Formula, Space group, Case, experiment, Method, Remark, Result
Ba2AuSb, Fm-3m, -, -, HSE06, -, static k value 26.6
MnFeCo2P4, Pmc2_1, -, -, r²SCAN, -, theoretical density 6.41 g/cm3; energy above the convex hull of competing phases 41 meV/atom; E_coh per atom 4.37 eV per atom; N(E_F) 0.31 per eV per atom
TaO2(OCN), Pc, -, -, rVV10, -, E_form -1.75 eV per atom
YNbO4, P-4m2, under an applied pressure of 4 GPa, -, r²SCAN, doubtful, hole effective mass m_h* harmonically averaged over directions 1.329 m₀
K2Rh3S6, P-31m, -, -, "r2SCAN, from the Fermi surface", -, average Drude plasma frequency 1.57 eV
RbNaSiO3, Cmce, -, -, r²SCAN, -, theoretical density 3.02 g/cm3; energy above the convex hull of competing phases 64 meV/atom; E_coh per atom 4.96 eV per atom
AlB2-type ScB2, -, -, resistivity 55 μΩ cm, r²SCAN, -, resistivity ρ at 300 K 8.8 μΩ-cm
NaMgAs, P4/nmm, (001)-plane biaxial strain: +2%, unstrained NaMgAs (P4/nmm): volume 23.26 Å³/atom (diffraction), PET-OMat-S (machine-learned potential), -, cell volume per atom 24.1 Å^3/atom
V3Fe2B14, R-3m, -, -, r²SCAN, -, calculated electronic band gap 0.00 eV
MgZn2Te3, P3m1, -, -, PET-OMAD-S (machine-learned potential), -, G_VRH 17.95 GPa; E_VRH 47.28 GPa; C11 70.69 GPa; C12 29.97 GPa; C13 26.78 GPa; C33 78.74 GPa
Ca2NCl, R-3m, -, -, vdW-DF2, -, cell volume per atom 20.1 Å^3/atom
CaC6, Pm-3m, -, -, PBEsol, -, E_form 1.91 eV per atom
Pt2C2O2Cl3, P1, no spin, -, r2SCAN+D4, -, cell volume per atom 19.5 Å^3/atom
RbClF2, R-3m, -, -, r²SCAN, -, theoretical density 2.55 g/cm3; E_coh per atom 2.76 eV per atom
BaBrCl, F-43m, -, -, r2SCAN+rVV10, without LO-TO splitting, highest phonon wavenumber at q = 0 (without LO–TO splitting) 138 cm^-1
TiRu7B, Pmma, spin-unpolarized, -, r²SCAN, -, theoretical density 10.86 g/cm3; E_coh per atom 6.20 eV per atom; N(E_F) 0.805 per eV per atom
O3-NaScO2, -, (0001)-plane biaxial strain: +1%, -, PW91, -, calculated electronic band gap 4.00 eV
FrCsTe, F-43m, -, -, r2SCAN+rVV10, -, theoretical density 4.51 g/cm3; energy above the convex hull of competing phases 34 meV/atom
BaAg2Hg2O4, P4/nbm, -, -, HSE06, -, calculated lowest direct bandgap 1.32 eV
NaRhF4, Cmmm, -, -, r²SCAN, -, E_form -2.21 eV per atom
hexagonal close-packed Y, -, -, -, PBE, -, DOS within ~0.2 eV of E_F 1.962 states/eV per atom; ⟨v_F⟩ 2.614 10⁵ m/s
AgCoCl3, R32, -, -, HSE06, -, calculated lowest direct bandgap 3.12 eV
gallium-doped Si–5% Ge alloy grown at 900 °C with a dopant concentration of 10^18.78 cm⁻³, -, -, -, VASP (PBEsol), -, log10 of the hole concentration in cm⁻³ 18.78; log10 of the solubility limit in cm⁻³ 19.98
ordered Al0.5Ga0.5N, I-42d, -, -, PBEsol, -, cell volume per atom 10.9 Å^3/atom